| formula | unit cell volume [Å³], measured |
|---|---|
| In2O3 (cubic bixbyite, Ia-3, 80 atoms per cell) | 1040 |